Carbon's electron affinity is 1.26 eV.

Tables give the electron affinity of tungsten as 0.82 eV.

For thorium, the electron affinity is 0.61 eV.

What is the electron affinity of nickel? It is 1.16 eV.

Aluminum has an electron affinity of 0.43 eV.

Krypton has no positive electron affinity: its atomic anion is unbound.